DFT results

Task: estimate the AM05 result for Au3Cu4In2 (C2/m).
Answer: near-Fermi-level density of states (DOS, window half-width ≈ 0.2 eV) 0.288 states/eV per atom

Task: estimate the r2SCAN with HSE06 band edges result for Zn on the Ga site in defect chalcopyrite zinc gallium selenide (2b site (0, 0, 0.5), under growth conditions most favorable to the defect) (remark: further charges may be stable).
Answer: E_f(q = +1, E_F = E_VBM) 1.50 eV, E_f(q = 0, E_F = E_VBM) 0.95 eV and E_f(q = -1, E_F = E_VBM) 1.44 eV

Q: What does r2SCAN+U give for monoclinic Cs3FeLiO4 (Cc)?
A: The electron effective mass along a direction 23° from [101] is 3.9 mₑ, the electron m* (∥ b) is 6.2 mₑ and the electron effective mass along a direction 3° from [10−1] is 50 mₑ.

Q: What does r2SCAN+rVV10 give for orthorhombic KHg(CN)2Cl·H2O (Pnma)?
A: The theoretical electronic band gap is 3.35 eV.

Q: What does SevenNet-0 (machine-learned potential) give for CdHg2Zn2S5 (R3m)?
A: The VRH shear modulus G is 17.27 GPa, the E_VRH is 46.84 GPa, the elastic tensor component C11 is 79.95 GPa, the elastic tensor component C12 is 41.43 GPa, the elastic tensor component C13 is 36.91 GPa and the elastic tensor component C33 is 98.80 GPa.

Q: What does r2SCAN+rVV10 give for orthorhombic Mo3NbTaW (Cmm2)?
A: The theoretical electronic band gap is 0.00 eV.

Q: What does r2SCAN give for RhPt5Cu2 (Pbam)?
A: The Pt–Cu nearest-neighbor distance is 2.70 Å, the Rh–Pt nearest-neighbor distance is 2.70 Å and the nearest-neighbour Pt–Pt distance is 2.71 Å.

Q: What does RS-DDH give for h-BN (P63/mmc) (+1.5% uniaxial strain along [1-100])?
A: The theoretical direct band gap is 6.725 eV.
When BN (hexagonal layered, P63/mmc) is measured, the smallest direct gap is 6.36 eV (film, 300 K, photocurrent excitation spectroscopy).

Q: What does r2SCAN give for CaLa(O2)2F (Pnma)?
A: The shear elastic modulus is 46 GPa and the modulus of elasticity is 119 GPa.

Q: What does r2SCAN+U give for tetragonal CrO4Ru (I4_1md)?
A: The mean Bader charge on chromium atoms is 1.97 e, the mean Bader charge on ruthenium atoms is 2.11 e and the mean Bader charge on oxygen atoms is -1.02 e.

Q: What does r2SCAN with HSE06 band edges give for P on As's site in FeAs4 (C2221) (site 8c at 0.22 0.48 0.7, in the growth that favours it most)?
A: The defect formation energy with E_F halfway between the VBM and CBM is 0.25 eV.

Q: What does r2SCAN + SOC give for holes in Li2Nb4O11 (C2/c)?
A: The peak τ-scaled power factor σS²/τ at room temperature is 11 ×10¹⁰ W/(m K² s), the peak τ-scaled power factor σS²/τ at 600 K is 21 ×10¹⁰ W/(m K² s) and the peak τ-scaled power factor σS²/τ at 900 K is 24 ×10¹⁰ W/(m K² s).